First-principles data

r²SCAN run on NpO6S in P21/c finished: abs(m_spin) on Np (SOC) = 0.70 μ_B, total spin magnetization with SOC = 0.91 μB per formula unit
r²SCAN run on scandium nickel germanide (Sc4Ni7Ge6) in Im-3m finished: scandium electric field gradient (Vzz) = 4.97 ×10²¹ V/m², Sc-site field-gradient asymmetry parameter = 0.00, magnitude of the Sc quadrupole coupling constant = 26.4 MHz, highest NQR transition frequency for Sc = 5.67 MHz, germanium electric field gradient (Vzz) = 5.12 ×10²¹ V/m², Ge-site field-gradient asymmetry parameter = 0.00
r²SCAN run on TaNi6Sb in P4/mmm finished: second-order elastic constant C33 = 276.0 GPa, second-order elastic constant C44 = 84.41 GPa, polycrystalline Poisson's ratio ν (Hill average) = 0.325, polycrystalline P-wave velocity = 5.339 km s⁻¹, transverse acoustic velocity vT in polycrystalline form = 2.716 km s⁻¹, Debye temperature ΘD from the average sound velocity = 392.3 K
GGA-PBEsol run on K2CdSnS4 in C2, +0.8% uniaxial strain along [010] finished: theoretical electronic band gap = 1.89 eV [measured: unstrained K2CdSnS4 (monoclinic): band gap = 2.2 eV]
r²SCAN run on Mg3ZrO5 in Pc finished: theoretical density = 4.29 g/cm^3, formation energy with respect to competing phases = 38 meV atom⁻¹, cohesion energy = 5.97 eV per atom
r²SCAN run on V-Co-Ir compound VCoIr6 in P4/mmm finished: net magnetic moment μ = 0.00 μB/atom
PET-MAD-S 1.6 (machine-learned potential) run on magnesium rhodium aluminum silicide (Mg3RhAl3Si2) in P-62m finished: V/N = 16.9 Å3/atom
r²SCAN run on cesium sodium carbide (CsNaC2) in Pbcm finished: elastic tensor component C44 = 12.9 GPa, elastic tensor component C55 = 6.3 GPa, elastic tensor component C66 = 8.3 GPa
r²SCAN run on B_Si at the A-type NiSi2/Si(111) interface, 1.95×10¹⁴ per cm² (remark: the Fermi level reaches a band edge; a lone dopant may differ; an idealized interface; this method failed its lab check) finished: ΦBn = 0.77 eV, SBH for holes = 0.01 eV
HSE run on GaAlCu2Sr2N2 in P21/m, 2 + 2 superlattice finished: E_f = -0.43 eV per atom
DFT-LDA run on rutile-type chromium dioxide finished: theoretical electronic band gap = 0.00 eV
r2SCAN with HSE06 band edges run on Ag2B2SeS3 in C2, Se-on-S antisite defect, site 2b at 0 0.3 0.5, in the growth that favours it most finished: formation energy (charge 0, Fermi level at VBM) = -0.05 eV, formation energy (charge -1, Fermi level at VBM) = 2.68 eV, formation energy (charge -2, Fermi level at VBM) = 5.49 eV
HSE run on BaDy2O4 in Pnma (remark: 4f levels left out) finished: theoretical electronic band gap = 4.75 eV
r²SCAN run on Ca-Ni compound Ca5Ni4 in C2/m finished: V/N = 22.9 Å3/atom
r²SCAN run on HfTi2Sn in P4/mmm finished: Im ε_inter at ħω = 3 eV = 15, Im ε_inter at ħω = 5 eV = 10
r²SCAN run on silver chromium sulfide (AgCr5S8) in P21/m finished: band-gap shift per unit pressure = -14.4 meV/GPa, theoretical hydrostatic deformation potential of the gap (dE_g/dlnV) = 0.90 eV, theoretical slope of the minimum direct gap vs. ln(V/V0) = 0.59 eV, log-log slope of magnetic moment versus volume = 0.33, bulk modulus of elasticity = 62.8 GPa
r2SCAN+rVV10 run on AgBaTe2S4 in I-42m finished: Im ε_inter at ħω = 0.5 eV = 33, Im ε_inter at ħω = 0.75 eV = 46, Im ε_inter at ħω = 1 eV = 55, Im ε_inter at ħω = 1.25 eV = 22, Im ε_inter at ħω = 1.5 eV = 12, Im ε_inter at ħω = 2 eV = 8.8
r²SCAN run on lanthanum americium oxide (La3AmO7) in Cmcm finished: c-axis electron effective mass = 3.7 m_e
SCAN+rVV10 run on zirconium aluminum indium nitride (Zr6Al2InN3) in Cmcm (remark: doubtful: it includes the strain energy of another functional's geometry) finished: mixing enthalpy with respect to P63/mmc Zr2InN and P63/mmc Zr2AlN = 2.958 meV atom⁻¹
HSEsol run on rock-salt CaO in Fm-3m finished: static dielectric constant ε0 = 13.4 [measured: static permittivity = 11.1 (infrared dielectric response)]
HSE run on ZrTiPdIn in P4mm finished: N(E) within ~0.4 eV of EF = 0.784 states/eV per atom
PBEsol+SOC run on barium praseodymium aluminum oxide (BaPrAlO4) in Cmcm finished: net magnetic moment μ = 0.28 μB/atom
r²SCAN run on zinc-blende cobalt monoxide finished: theoretical lowest direct bandgap = 0.67 eV
GGA-PBEsol run on Sn3Ga3Sr2BaH3 in R3 finished: lowest Γ-point phonon frequency excluding acoustic modes (imaginary reported as negative) = 72.47 cm^-1